Simulation summary

crystal & symmetry & case & functional & remark & formation energy from the elements [eV atom⁻¹] & experimental value \\
\hline
rutile OsO2 & - & - & HSE06 & - & -0.91 & formation enthalpy = -70.4 kcal/mol (298 K) \\
ScRuNiZn & Pmmm, no. 47 & - & PET-OMat-S (machine-learned potential) & - & -0.35 & - \\
cubic perovskite CsCaCl3 & - & - & r2SCAN+rVV10 & - & -2.69 & - \\
K2CaPbCl6 & Fm-3m & - & PBEsol+D3(BJ) & doubtful: it includes the strain energy of another functional's geometry & -2.10 & - \\
V2Rh2GaAl & P-6m2 & - & LAK & doubtful: it includes the strain energy of another functional's geometry & -0.53 & - \\
TaNi2Te2Se & P21/m, no. 11 & - & r2SCAN+rVV10 & - & -0.47 & - \\
Ti2CuZn & P4/mmm & - & r²SCAN & - & -0.16 & - \\
NbVW4 & P4/mmm, no. 123 & - & r²SCAN & - & -0.07 & - \\
BaVF5 & P212121 & - & r2SCAN+U & - & -3.68 & - \\
Cs2TeO4 & I-42m, no. 121 & - & SCAN+rVV10 & - & -1.52 & - \\
Sc2Ti2GaGe & P4mm & 1 + 1 superlattice & PET-OMat-S (machine-learned potential) & - & -0.58 & - \\
BeHg4Se3TeS & C2, no. 5 & - & r²SCAN & - & -0.29 & - \\
NdPO4 & P21/c & - & r2SCAN+D3 & - & -3.30 & formation enthalpy = -1965 kJ/mol (monazite, powder, 298.15 K, high temperature drop solution calorimetry) \\
Ni5GeTe2 & I4/mmm, no. 139 & - & r2SCAN+rVV10 & - & -0.26 & - \\
VOs & Pm-3m, no. 221 & - & BLYP & - & -0.27 & - \\
Au5ZnGa & Cmcm, no. 63 & - & r²SCAN & - & -0.13 & - \\
CsMoBr6 & R-3m, no. 166 & - & LAK & doubtful: it includes the strain energy of another functional's geometry & -1.16 & - \\
Hf2ZrC2 & R-3m, no. 166 & - & PET-OMAD-S (machine-learned potential) & - & -0.83 & - \\
KSnO3 & P4mm & - & HSE06 & - & -1.03 & - \\
CaY2Zn2Au & I4mm & - & r²SCAN & - & -0.53 & - \\
SrHf2N3 & P-3m1, no. 164 & - & r2SCAN+rVV10 & - & -1.81 & - \\
RaTiS3 & P63/mmc, no. 194 & - & r2SCAN+rVV10 & - & -1.96 & - \\
BiO2 & C2/c, no. 15 & - & r²SCAN & - & -1.10 & - \\
WNiB & I4/mcm, no. 140 & chemically disordered alloy & r²SCAN & - & -0.13 & - \\